Crystal	Symmetry	Case	Theory	Remark	Result	experiment
WTa3C3	P4/nmm, no. 129	-	r²SCAN	-	formation energy -0.59 eV/atom	-
GaN	P-6m2, no. 187	-	HSE03	-	computed smallest direct gap 2.490 eV	GaN (wurtzite, P63mc): band gap 3.42 eV
CoHfP	Pnma, no. 62	-	PBE	-	density 10.89 g/cm³; cohesive energy 6.09 eV/atom; states at Fermi level 0.12 per eV per atom	-
Cd2HgS3	P3m1, no. 156	-	HSE06@PBE	-	computed smallest direct gap 1.327 eV	-
BeB2	P6_3/mmc, no. 194	-	r²SCAN+rVV10	-	density 2.62 g/cm³; energy above competing phases 243 meV/atom; cohesive energy 5.36 eV/atom; states at Fermi level 0.03 per eV per atom	BeB2 (phase not stated): density 2.42 g/cm³ (pycnometry)
ThRaBr6	P-1, no. 2	-	HSE06	-	computed band gap 4.50 eV	-
SnSi	F-43m	-	PET-OMAD-S (machine-learned potential)	-	shear modulus (Hill average) 30.09 GPa; Young's modulus (Hill average) 76.62 GPa; highest zone-centre vibration of the computed cell 346.8 cm⁻¹; energy of mixing from Sn and Si in the Fd-3m structure 140.0 meV/atom; Poisson's ratio (Hill average) 0.273; longitudinal speed of sound in a polycrystal 4.613 km/s	-
NaAs3	R-3m, no. 166	-	PET-OMat-S (machine-learned potential)	-	volume 35.7 Å³/atom	-
PdBe5	F-43m, no. 216	-	PET-OMAD-S (machine-learned potential)	without LO-TO splitting	highest zone-center phonon frequency 878 cm-1	-
TiPbGeO5	P1, no. 1	-	r²SCAN	-	formation energy -2.28 eV/atom	-
BeZn2K2O4	Cc, no. 9	-	r²SCAN	-	density 4.04 g/cm³; energy above competing phases 33 meV/atom; cohesive energy 4.05 eV/atom	-
Na3(SeO3)F	R3m	-	r²SCAN	-	volume 13.2 Å³/atom	-
Au	I4/mmm	-	r²SCAN	-	phonon-limited resistivity at 300 K 2.9 μΩ cm	Au (Fm-3m): resistivity 2.2 μΩ cm (bulk value)
Ca2TeI2	R-3m, no. 166	-	DD-RSH-CAM with spin-orbit coupling	-	computed excess of the least direct gap over the band gap by DD-RSH-CAM 0.97 eV	-
rock-salt TiN	Fm-3m	+1.6% uniaxial strain along [111]	PET-OMAD-S (machine-learned potential)	-	volume 9.3 Å³/atom	unstrained TiN (Fm-3m): volume 9.51 Å³/atom (diffraction)
AlAuTe2	I-42d, no. 122	without spin polarization	r²SCAN+rVV10	-	density 6.73 g/cm³; cohesive energy 3.44 eV/atom	-